First-principles data

| Compound | Symmetry | System | Functional | Result | measured |
|---|---|---|---|---|---|
| rhombohedral sodium yttrium sulfide (NaYS2) | R-3m | - | PET-OMAD-S (machine-learned potential) | lowest q = 0 optical phonon frequency ν_opt (minus sign if imaginary) 125.5 cm-1; directionally averaged linear coefficient of thermal expansion (CTE) at 300 K 24.00 ×10⁻⁶ K⁻¹; linear thermal expansivity normal to the c-axis at 300 K 10.02 ×10⁻⁶ K⁻¹; α_c at 300 K 51.96 ×10⁻⁶ K⁻¹; mean Gruneisen parameter ⟨γ⟩ (300 K) 1.968; isobaric heat capacity C_p at T = 300 K 96.96 J/(mol K) | - |
| D022 NbGa3 | - | - | PET-OMAD-S (machine-learned potential) | S(298.15 K) 136.28 J/(mol K) | - |
| calcite-type scandium orthoborate (ScBO3) | - | - | DFT-PBEsol | lowest q = 0 optical phonon frequency ν_opt (minus sign if imaginary) 175.2 cm-1; directionally averaged linear coefficient of thermal expansion (CTE) at 300 K 4.686 ×10⁻⁶ K⁻¹; mean Gruneisen parameter ⟨γ⟩ (300 K) 0.879; isobaric heat capacity C_p at T = 300 K 80.00 J/(mol K); S(298.15 K) 69.30 J/(mol K) | linear thermal expansion coefficient 1.24 10⁻⁶/K (calcite type, in the basal plane, 298 K) |
| GaBr | P-3m1 | - | a learned potential, harmonic, on a structure that the potential relaxed and DFT didn't | MLIP ratio of the top to the bottom of the first phonon gap (1 if gapless) 1.28; zero-point vibrational energy (ZPVE) from a machine-learning interatomic potential 21.5 meV atom⁻¹; harmonic lattice entropy at 298 K from ML force field phonons 95.6 J/(mol K) | - |
| tetragonal H2 Na1 Pd2 | I4/mmm | element: H | PET-OMAD, harmonic (on a structure that the potential relaxed and DFT didn't) | MLIP ratio of the top to the bottom of the first phonon gap (1 if gapless) 2.15; zero-point vibrational energy (ZPVE) from a machine-learning interatomic potential 68.2 meV atom⁻¹; harmonic lattice entropy at 298 K from ML force field phonons 122.0 J/(mol K); MLIP harmonic C_V(298 K) 92.5 J/(mol K); hydrogen phonon band centre from a machine-learned interatomic potential 703 cm-1; one-dimensional root-mean-square displacement of hydrogen at 298 K (MLIP) 0.174 Å | - |
| carobbiite (potassium fluoride) (KF) | - | - | PET-OMAD-S (machine-learned potential) | directionally averaged linear coefficient of thermal expansion (CTE) at 300 K 38.13 ×10⁻⁶ K⁻¹; mean Gruneisen parameter ⟨γ⟩ (300 K) 1.711; isobaric heat capacity C_p at T = 300 K 50.18 J/(mol K); S(298.15 K) 68.24 J/(mol K) | linear thermal expansion coefficient 31.4 10⁻⁶/K (300 K), Grüneisen parameter 1.45 (298 K, thermal expansion), heat capacity 49.04 J/(mol K) (298 K), standard entropy 66.6 J/(mol K) (298.15 K, evaluated compilation) |
| tetragonal In1 Ir2 Th2 | P4/mbm | - | PBEsol, quasi-harmonic to first order, at constant pressure, with the electrons' part, if any | molar heat capacity C_p at 300 K using the PBEsol functional 127.5 J/(mol K) | - |
| tetragonal Ba2 Na1 O1 | I4/mcm | - | PET-MAD, harmonic, on a structure that the potential relaxed and DFT didn't | MLIP ratio of the top to the bottom of the first phonon gap (1 if gapless) 1.47; zero-point vibrational energy (ZPVE) from a machine-learning interatomic potential 25.3 meV atom⁻¹; harmonic lattice entropy at 298 K from ML force field phonons 169.6 J/(mol K) | - |
| tetragonal Ge2 Hf3 | P4/mbm | element: Ge | PBEsol, harmonic, at constant volume | vibrational heat capacity at 298 K from PBEsol harmonic phonon calculations 118.5 J/(mol K) | - |
| orthorhombic Cd1 I3 K1 | Cmcm | temperature: 300 | PET-OMat, anharmonic (SCPH), at 300 K (on a structure that the potential relaxed and DFT didn't) | SCPH atomic volume at 300 K using a machine learning interatomic potential 40.76 Å^3/atom; S_vib (300 K, SCPH, MLIP) 279.0 J/(mol K) | - |
| rhombohedral Bi31 Cd8 Cs6 Cu7 | R3 | element: Cs | a learned potential, harmonic, on a structure that the potential relaxed and DFT didn't | MLIP ratio of the top to the bottom of the first phonon gap (1 if gapless) 1.06; zero-point vibrational energy (ZPVE) from a machine-learning interatomic potential 14.1 meV atom⁻¹; harmonic lattice entropy at 298 K from ML force field phonons 2933 J/(mol K); cesium phonon band centre from a machine-learned interatomic potential 39 cm-1; one-dimensional root-mean-square displacement of cesium at 298 K (MLIP) 0.241 Å | - |
| hexagonal zinc monosulfide (ZnS) | - | - | DFT-PBEsol | S(298.15 K) 58.96 J/(mol K) | ZnS (F-43m): standard entropy 57.7 J/(mol K) (298 K, more stable of two crystalline forms) |